Calculated properties

Crystal, Space group, System, Method, Remark, Result, experimental value
WRu3, P-6m2, -, DFT (r2SCAN), -, intrinsic resistivity at 300 K 18 μΩ cm, -
MgZnHfO4, Imma, T = 600 K, DFT (r2SCAN), -, 50% thermal conductivity accumulation frequency 58 cm-1; 90% thermal conductivity accumulation frequency 182 cm-1, -
LaY2Ni4In2, C2/m, -, DFT (r2SCAN), -, La 5d orbital occupancy per atom 2.2; occupied La 5d band centre relative to EF -2.36 eV; La 4f orbital occupancy per atom 0.2; occupied La 4f band centre relative to EF -1.69 eV; Y 4d orbital occupancy per atom 2.1; occupied Y 4d band centre relative to EF -2.10 eV, -
Sr2CaSe3, P-3m1, holes, HSE06 + spin-orbit coupling, -, "S (300 K, doping 1e+18 cm⁻³) 489 μV/K; S (300 K, doping 1e+19 cm⁻³) 294 μV/K; S (300 K, doping 1e+20 cm⁻³) 121 μV/K", -
orthorhombic lithium magnesium nitride, -, -, hybrid DFT (HSE06), -, theoretical bandgap energy 3.5 eV, "LiMgN (alloy, Fm-3m): band gap = 3.2 eV (photoacoustic spectroscopy)"
Y3Pd2Zn9, Immm, -, DFT (r2SCAN), "metallic, and in good metals electrons carry most of the heat", bulk/shear modulus ratio 2.38; vl 4.52 km s⁻¹; shear-wave speed cs 2.34 km s⁻¹; Debye-averaged speed of sound 2.62 km s⁻¹; characteristic Debye temperature Θ 301 K; minimum lattice thermal conductivity 0.76 W/mK, -
Pd3S, Cmcm, -, WC, -, DOS within ~0.2 eV of EF 0.384 states/eV per atom, -
Rb2Rh(NO3)5·H2O, P-1, -, DFT (r2SCAN), -, band-gap shift per unit pressure 33.4 meV/GPa; theoretical dE_g/d ln V -0.49 eV; theoretical volume deformation potential of the minimum direct band gap -0.29 eV; bulk modulus (K) 14.7 GPa, -
Sc11Nb3O24, P1, -, DFT (r2SCAN), -, a-axis electron effective mass 5.7 m₀; me* at 4° from the (010) plane normal 22 m₀, -
Zn3SeS2, Cc, native Se interstitial, r²SCAN with HSE06 band edges, -, N_unpaired (q = +2) 0.00; N_unpaired (q = +1) 1; N_unpaired (q = 0) 0.00; N_unpaired (q = -2) 0.00, -
Sr3LaAs3, P2_13, -, r²SCAN+rVV10 shifted to the HSE06 gap, -, long-wavelength refractive index 3.04; high-frequency dielectric constant 9.27; n at 589 nm 3.94; lowest photon energy with direct absorption coefficient α_dir ≥ 1 μm⁻¹ 1.67 eV; theoretical offset of the absorption onset above the band gap 0.02 eV; lowest photon energy with direct absorption coefficient α_dir ≥ 10 μm⁻¹ 2.14 eV, -
Ru4NiPdAl4, Amm2, uniaxial [001] strain of -0.5%, DFT-PBEsol, -, lattice parameter along the a axis 4.173 Å; unit-cell parameter b 4.174 Å; c lattice constant 15.09 Å; volumetric mass density 8.558 g/cc; mean nearest-neighbour distance 2.542 Å; shortest Al–neighbor distance in the first coordination shell 2.519 Å, -
Rb4CdCl6, R-3c, -, r²SCAN+rVV10, -, E_above_hull 0.0 meV atom⁻¹; cohesive energy (E_coh) 3.23 eV per atom; volumetric mass density 3.26 g/cc, -
La3GeTe2, C2/c, -, r²SCAN+rVV10, -, lanthanum 5d density of states at the Fermi energy per eV per lanthanum atom 0.53; lanthanum 4f density of states at the Fermi energy per eV per lanthanum atom 0.081; germanium 4s density of states at the Fermi energy per eV per germanium atom 0.002; germanium 4p density of states at the Fermi energy per eV per germanium atom 0.13; tellurium 5s density of states at the Fermi energy per eV per tellurium atom 0.002; tellurium 5p density of states at the Fermi energy per eV per tellurium atom 0.050, -
zirconium tungstate, P-3m1, -, r²SCAN+rVV10, -, ab-plane effective electron mass 0.65 m₀; me*[001] 5.1 m₀, -
BeAl2SiO6, Pna2_1, -, DFT (r2SCAN), -, energy relative to the most stable decomposition products 49 meV atom⁻¹, -
6H-perovskite Ba3ZrIr2O9, -, T = 300 K, DFT (r2SCAN), -, 50% thermal conductivity accumulation frequency 57 cm-1; 90% thermal conductivity accumulation frequency 205 cm-1, -
La2Rh, R-3m, -, optB88-vdW, -, atomic volume 32 Å3/atom, -
BiCu3O6, Cmmm, -, DFT (r2SCAN), -, theoretical bandgap energy 0.0 eV, -
LuRh3C, Pm-3m, conduction-band electrons, HSE06 + spin-orbit coupling, -, "S (300 K, doping 1e+18 cm⁻³) -11 μV/K; S (300 K, doping 1e+19 cm⁻³) -11 μV/K; S (300 K, doping 1e+20 cm⁻³) -14 μV/K; S (300 K, doping 1e+21 cm⁻³) -15 μV/K", -
ZrMnRu2, P4/mmm, -, DFT (r2SCAN), -, shear modulus G 98.1 GPa; modulus of elasticity in tension 251 GPa; Poisson's ratio σ 0.28; volumetric mass density 9.36 g/cc; bulk modulus (K) 191 GPa; universal elastic anisotropy (AU) 0.07, -
Cu2AuSnSe4, I-42m, -, DFT (r2SCAN), -, Sn 5p orbital occupancy per atom 2.0; Se 4p orbital occupancy per atom 4.6; occupied Se 4p band centre relative to EF -3.52 eV, -
Ta11VN12, R32, -, DFT (LDA), -, E_form -1.5 eV per atom, -
Y2RhSb, P2_1/m, -, DFT (r2SCAN), -, unscreened plasma frequency 1.80 eV; root mean square (RMS) electron velocity on the Fermi surface 3.87 ×10⁵ m/s; ρλ 62.7 ×10⁻¹⁶ Ω m²; min. plasma freq. 1.11 eV; largest principal plasma frequency 2.28 eV; ρ × λ (best axis) 42.7 ×10⁻¹⁶ Ω m², -
BPO4(100) covered by Ta2C(0001), -, -, r²SCAN+rVV10 with HSE06 band edges, this method failed a lab check: a barrier's change between two metals on one substrate, n-type Schottky barrier 4.05 eV; p-type Schottky barrier 5.58 eV, -
Al2(CN2)3, R-3c, "P on N's site, in equilibrium with the phases into which the crystal would decompose", r²SCAN with HSE06 band edges, further charges may be stable, defect formation energy with EF halfway between the VBM and CBM 4.39 eV, -
Ca3V2O8, R-3m, -, DFT (r2SCAN), -, nearest-neighbour V–O distance 1.68 Å; nearest-neighbour Ca–O distance 2.23 Å, -
La3PTe2, C2/c, -, r²SCAN+rVV10, -, nearest-neighbour La–P distance 2.98 Å; nearest-neighbour La–Te distance 3.17 Å, -
ScNiP2, P4/nmm, -, DFT (r2SCAN), -, E_form -1.0 eV per atom, -
La4MnSi3O13, P63, -, hybrid DFT (HSE06), -, largest sphere-integrated Mn moment magnitude 4.35 μB, -
BaRuGe3, I4mm, -, DFT (r2SCAN), -, main component Vzz of the EFG tensor at Ba 2.54 ×10²¹ V/m²; Ba-site field-gradient asymmetry parameter 0.00; magnitude of CQ(Ba) 14.5 MHz; max. NQR freq. (Ba) 7.25 MHz; main component Vzz of the EFG tensor at Ru 3.83 ×10²¹ V/m²; Ru-site field-gradient asymmetry parameter 0.00, -
Ti2Ta2C3, C2/m, -, DFT (r2SCAN), -, interband ε2 at 0.5 eV 49; interband ε2 at 0.75 eV 33; interband ε2 at 1 eV 30; interband ε2 at 1.25 eV 27; interband ε2 at 1.5 eV 24; interband ε2 at 2 eV 21, -